[DFT (r2SCAN)] GaAuNb4C2 [P-6m2, No. 187]: ΔE_hull = 0.0 meV/atom, cohesive energy of the solid = 6.45 eV atom⁻¹, total density of states (TDOS) at EF = 0.36 per eV per atom, unrenormalised electronic heat capacity coefficient = 6.72 mJ/(mol K²), ρ_calc = 9.34 g/cm3, formation energy E_f calculated with spin–orbit coupling (SOC) = -0.553 eV atom⁻¹
[r2SCAN+U] Sr2NiTeO6 [P21/c]: phonon entropy Sph(50 K) = 15 J/(mol K), phonon entropy Sph(100 K) = 58 J/(mol K), phonon entropy Sph(200 K) = 148 J/(mol K), phonon entropy Sph(298 K) = 220 J/(mol K), phonon entropy Sph(600 K) = 373 J/(mol K), phonon entropy Sph(1000 K) = 495 J/(mol K)
[DFT (r2SCAN)] SrAs2F12 [I-42d, No. 122]: phonon entropy Sph(50 K) = 87 J/(mol K), phonon entropy Sph(100 K) = 165 J/(mol K), phonon entropy Sph(200 K) = 296 J/(mol K), phonon entropy Sph(298 K) = 400 J/(mol K), phonon entropy Sph(600 K) = 627 J/(mol K), phonon entropy Sph(1000 K) = 810 J/(mol K)
[DFT (r2SCAN)] IrNiCr [Imm2, No. 44]: ΔE_hull = 77 meV/atom, cohesive energy of the solid = 5.18 eV atom⁻¹, total density of states (TDOS) at EF = 0.73 per eV per atom, unrenormalised electronic heat capacity coefficient = 5.19 mJ/(mol K²), ρ_calc = 13.44 g/cm3, formation energy E_f calculated with spin–orbit coupling (SOC) = -0.095 eV atom⁻¹
[DFT (r2SCAN)] PbCuTm [P63mc, No. 186] (remark: 4f levels left out): ΔE_hull = 30 meV/atom, total density of states (TDOS) at EF = 0.12 per eV per atom, unrenormalised electronic heat capacity coefficient = 0.84 mJ/(mol K²), ρ_calc = 11.27 g/cm3, formation energy E_f calculated with spin–orbit coupling (SOC) = -0.484 eV atom⁻¹
[DFT (r2SCAN)] Y2Si3 [Imm2, No. 44]: ΔE_hull = 88 meV/atom, cohesive energy of the solid = 5.12 eV atom⁻¹, total density of states (TDOS) at EF = 0.26 per eV per atom, unrenormalised electronic heat capacity coefficient = 3.00 mJ/(mol K²), ρ_calc = 4.05 g/cm3
[PBEsol+DMFT] SnCoSb [F-43m, No. 216]: γ = 5.031 mJ/(mol K²)
[DFT (r2SCAN)] Ni3ScAs2 [C2/m, No. 12]: ΔE_hull = 6 meV/atom, cohesive energy of the solid = 4.64 eV atom⁻¹, total density of states (TDOS) at EF = 0.52 per eV per atom, unrenormalised electronic heat capacity coefficient = 7.32 mJ/(mol K²), ρ_calc = 7.40 g/cm3
[DFT (r2SCAN)] Pt5Ir4Rh4 [I4/m, No. 87]: ΔE_hull = 20 meV/atom, cohesive energy of the solid = 6.06 eV atom⁻¹, total density of states (TDOS) at EF = 1.24 per eV per atom, unrenormalised electronic heat capacity coefficient = 38.0 mJ/(mol K²), ρ_calc = 19.05 g/cm3, formation energy E_f calculated with spin–orbit coupling (SOC) = -0.017 eV atom⁻¹
[DFT (r2SCAN)] La2AuZn4Al3 [P-4m2]: ΔE_hull = 63 meV/atom, cohesive energy of the solid = 3.29 eV atom⁻¹, total density of states (TDOS) at EF = 0.37 per eV per atom, unrenormalised electronic heat capacity coefficient = 8.7 mJ/(mol K²), ρ_calc = 6.75 g/cm3, formation energy E_f calculated with spin–orbit coupling (SOC) = -0.503 eV atom⁻¹
[DFT (r2SCAN)] TaNbIr2 [P4/mmm]: ΔE_hull = 15 meV/atom, cohesive energy of the solid = 7.78 eV atom⁻¹, total density of states (TDOS) at EF = 0.73 per eV per atom, unrenormalised electronic heat capacity coefficient = 6.88 mJ/(mol K²), ρ_calc = 17.25 g/cm3, formation energy E_f calculated with spin–orbit coupling (SOC) = -0.619 eV atom⁻¹
[DFT (r2SCAN)] Rh2O3(II)-type Ga2O3: Cv(50 K) = 8.0 J/(mol K), Cv(100 K) = 31.0 J/(mol K), Cv(200 K) = 70.5 J/(mol K), Cv(298 K) = 92.5 J/(mol K), Cv(600 K) = 115.0 J/(mol K), Cv(1000 K) = 121.0 J/(mol K); vs experiment: Ga2O3 (C2/m): heat capacity = 91.8 J/(mol K) (298 K)
[DFT (r2SCAN)] SrCu2B2O6 [I-42m, No. 121]: Cv(50 K) = 40 J/(mol K), Cv(100 K) = 89 J/(mol K), Cv(200 K) = 148 J/(mol K), Cv(298 K) = 184 J/(mol K), Cv(600 K) = 236 J/(mol K), Cv(1000 K) = 258 J/(mol K)
[PBEsol+DMFT] ZnRh2Ba2 [R-3m, No. 166]: γ = 9.255 mJ/(mol K²)
[r2SCAN+U] epsilon-Fe2O3: Cv(50 K) = 10.0 J/(mol K), Cv(100 K) = 35.0 J/(mol K), Cv(200 K) = 74.5 J/(mol K), Cv(298 K) = 95.0 J/(mol K), Cv(600 K) = 115.5 J/(mol K), Cv(1000 K) = 121.5 J/(mol K); vs experiment: Fe2O3 (R-3c): heat capacity = 103.9 J/(mol K) (298.15 K, evaluated compilation)
[PBEsol+DMFT] HgRuBa2O6 [Fm-3m, No. 225]: γ = 111.5 mJ/(mol K²)
[DFT (r2SCAN)] In5Zn2Zr4 [P2/m, No. 10]: ΔE_hull = 13 meV/atom, cohesive energy of the solid = 3.82 eV atom⁻¹, total density of states (TDOS) at EF = 0.28 per eV per atom, unrenormalised electronic heat capacity coefficient = 7.3 mJ/(mol K²), ρ_calc = 7.74 g/cm3
[DFT (r2SCAN)] Cr3Si [Pm-3n]: phonon entropy Sph(50 K) = 1.2 J/(mol K), phonon entropy Sph(100 K) = 12.4 J/(mol K), phonon entropy Sph(200 K) = 48.4 J/(mol K), phonon entropy Sph(298 K) = 79.6 J/(mol K), phonon entropy Sph(600 K) = 143.2 J/(mol K), phonon entropy Sph(1000 K) = 192.8 J/(mol K); vs experiment: standard entropy = 86.3 J/(mol K) (298 K)
[PBEsol+DMFT] MoHfSi [Ima2, No. 46]: γ = 3.438 mJ/(mol K²)
[PBEsol+DMFT] Co2La4Mg3 [P2/m, No. 10], (110) facet, 9.9 Å slab: γ = 19.521 mJ/(mol K²)
[DFT (r2SCAN)] SrPt4Au8 [I4/mmm]: ΔE_hull = 28 meV/atom, cohesive energy of the solid = 4.23 eV atom⁻¹, total density of states (TDOS) at EF = 0.46 per eV per atom, unrenormalised electronic heat capacity coefficient = 14.2 mJ/(mol K²), ρ_calc = 16.84 g/cm3, formation energy E_f calculated with spin–orbit coupling (SOC) = -0.236 eV atom⁻¹
[DFT (r2SCAN)] Yb4O4Se3 [C2/m, No. 12]: ΔE_hull = 0.0 meV/atom, cohesive energy of the solid = 5.18 eV atom⁻¹, total density of states (TDOS) at EF = 1.16 per eV per atom, unrenormalised electronic heat capacity coefficient = 30.0 mJ/(mol K²), ρ_calc = 8.47 g/cm3, formation energy E_f calculated with spin–orbit coupling (SOC) = -2.764 eV atom⁻¹; vs experiment: Yb4O4Se3 (phase not stated): density = 8.78 g/cm³ (X-ray density)
[DFT (r2SCAN)] Be2PN3 [Cmc21, No. 36]: lowest optical-branch frequency at the BZ center (negative for an imaginary mode) = 333.1 cm⁻¹, mean coefficient of linear thermal expansion at T = 300 K = 3.755 ppm/K, heat-capacity-weighted average of the mode Grüneisen parameters at 300 K = 0.997, CP(T = 300 K) = 73.68 J/(mol K), absolute entropy at 298.15 K = 38.712 J/(mol K); vs experiment: linear thermal expansion coefficient = 6.57 10⁻⁶/K (323 to 1173 K, high-temperature powder X-ray diffraction)
[DFT (r2SCAN)] GaZn2Sr8 [C2/m, No. 12]: ΔE_hull = 50 meV/atom, cohesive energy of the solid = 1.95 eV atom⁻¹, total density of states (TDOS) at EF = 0.58 per eV per atom, unrenormalised electronic heat capacity coefficient = 15.1 mJ/(mol K²), ρ_calc = 3.42 g/cm3
[DFT (r2SCAN)] TiPtBa2O6 [Fm-3m, No. 225]: Cv(50 K) = 33 J/(mol K), Cv(100 K) = 92 J/(mol K), Cv(200 K) = 168 J/(mol K), Cv(298 K) = 202 J/(mol K), Cv(600 K) = 235 J/(mol K), Cv(1000 K) = 244 J/(mol K)
[DFT (r2SCAN)] MnCuSe4 [P21/c, No. 14]: ΔE_hull = 38 meV/atom, cohesive energy of the solid = 3.25 eV atom⁻¹, total density of states (TDOS) at EF = 0.33 per eV per atom, unrenormalised electronic heat capacity coefficient = 4.68 mJ/(mol K²), ρ_calc = 5.90 g/cm3
[DFT (r2SCAN)] Ga11Y3 [Immm, No. 71]: ΔE_hull = 43 meV/atom, cohesive energy of the solid = 3.58 eV atom⁻¹, total density of states (TDOS) at EF = 0.25 per eV per atom, unrenormalised electronic heat capacity coefficient = 8.1 mJ/(mol K²), ρ_calc = 6.49 g/cm3
[r2SCAN+U] V6O11 [Cmcm, No. 63]: ΔE_hull = 54 meV/atom, total density of states (TDOS) at EF = 0.03 per eV per atom, unrenormalised electronic heat capacity coefficient = 1.2 mJ/(mol K²), ρ_calc = 4.29 g/cm3
[PBEsol+DMFT] CoFeTaTi [F-43m, No. 216], (110) facet, 4.2 Å slab: γ = 12.392 mJ/(mol K²)
[PBEsol+DMFT] Rh3Mn3LaP4 [P-6m2, No. 187]: γ = 47.18 mJ/(mol K²)
[r2SCAN+U] Mn3CuO8 [R-3m, No. 166]: ΔE_hull = 176 meV/atom, total density of states (TDOS) at EF = 0.03 per eV per atom, unrenormalised electronic heat capacity coefficient = 0.8 mJ/(mol K²), ρ_calc = 4.49 g/cm3
[DFT (r2SCAN)] Cu2Pt [I41/amd, No. 141]: ΔE_hull = 8 meV/atom, cohesive energy of the solid = 4.65 eV atom⁻¹, total density of states (TDOS) at EF = 0.50 per eV per atom, unrenormalised electronic heat capacity coefficient = 3.51 mJ/(mol K²), ρ_calc = 13.88 g/cm3, formation energy E_f calculated with spin–orbit coupling (SOC) = -0.148 eV atom⁻¹